Calculated properties

RaFe<sub>2</sub>AsP (I4mm), transition: Néel / PBE linear response / Curie-Weiss temperature by linear response: -1110 K
C (carbon) (Fd-3m), under uniaxial strain of -0.8% in the [001] direction / PET-OMat-S (machine-learned potential) / volume: 5.7 Å³ per atom [lab value: unstrained C (Fd-3m): volume = 5.67 Å³/atom (323 K, diffraction)]
Mn<sub>2</sub>IrGe (I4/mmm) / DFT (r2SCAN) / largest atomic moment: 3.70 μB / magnetisation: 0.00 T / size of the spin polarisation at Fermi level: 0.0 % / lead of parallel spins over the best other order: -135.3 meV per magnetic atom
ScCu<sub>2</sub>Si<sub>2</sub> (I4/mmm) / DFT (r2SCAN) / highest vibration at Γ, without the longitudinal shift: 517 cm⁻¹ / lowest optical vibration: 142 cm⁻¹ / frequency of Sc in step with its own copies: 172 cm⁻¹
K<sub>2</sub>MgI<sub>4</sub> (I4/mmm) / DFT (r2SCAN) / mean electron mass: 0.64 electron masses
K<sub>2</sub>PdBr<sub>3</sub>F (Amm2) / an optimally tuned hybrid (PBE-based) / tuned share of exact exchange at short range: 42.1 % / spread of the Wannier function that it's tuned on: 1.69 Å²
Ti3Co3BP2 (P-62m) / DFT (r2SCAN) / shear modulus: 132 GPa / Young's modulus: 328 GPa
Rb2CdO2 (Pbcn) / DFT (r2SCAN) / density: 4.94 g/cm³ / energy above competing phases: -23 meV/atom / cohesive energy: 2.90 eV/atom
WNiBe (Pnma) / DFT (r2SCAN) / density: 12.71 g/cm³ / cohesive energy: 5.66 eV/atom / states at Fermi level: 0.46 per eV per atom
YPtSi (Pnma) / DFT (r2SCAN) / volume: 18.6 Å³ per atom
RaBa<sub>2</sub>Sb<sub>2</sub> (P-3m1) / hybrid DFT (HSE06) / computed band gap: 0.69 eV
Li<sub>2</sub>IrIn (F-43m) / anisotropic Eliashberg theory in PBEsol / superconducting temperature by anisotropic Eliashberg theory: 0.0 K
Cs<sub>3</sub>Zn<sub>4</sub>Sb<sub>5</sub>O<sub>18</sub> (R32) / hybrid DFT (HSE06) / computed least direct gap: 3.71 eV
GeVO<sub>4</sub> (Cc) / r²SCAN+U (remark: the magnetic order is undecided) / net moment: 0.17 μB per atom
CaRuP (P4/nmm) / DFT (r2SCAN) / energy of formation: -0.93 eV per atom
proustite silver thioarsenite / DFT-PBE / volume: 22.8 Å³ per atom [lab value: volume = 20.83 Å³/atom (35 K, diffraction)]
InTlNSb (P3m1) / PET-OMat-S (machine-learned potential) / lowest optical phonon at the zone centre (negative if imaginary): 23.89 cm⁻¹
NaAuPb (Imm2) / DFT (r2SCAN) / net moment: 0.00 μB per atom
KEu2InS4 (I-42m) / r²SCAN+rVV10 / density: 5.09 g/cm³ / energy above competing phases: 152 meV/atom / cohesive energy: 4.26 eV/atom
PbHgF<sub>6</sub> (P2<sub>1</sub>/m) / DFT-PBEsol / density: 8.23 g/cm³
zuktamrurite (iron diphosphide) / DD-r²SCANH / excess of the least direct gap over the band gap by DD-r2SCANH: 0.24 eV
alpha-AlF3 (R-3c) / DFT-PBEsol (remark: doubtful) / lattice constant a: 4.940 Å [lab value: a = 4.925, c = 12.448 Å (VF3 type)]
Ti<sub>2</sub>W<sub>2</sub>Os<sub>2</sub>Si<sub>3</sub> (Ima2) / DFT-PBE / density: 11.78 g/cm³ / energy above competing phases: 65 meV/atom / cohesive energy: 6.94 eV/atom / states at Fermi level: 0.47 per eV per atom
AuAsI<sub>4</sub> (C2) / DFT (r2SCAN) / density: 5.35 g/cm³ / cohesive energy: 2.01 eV/atom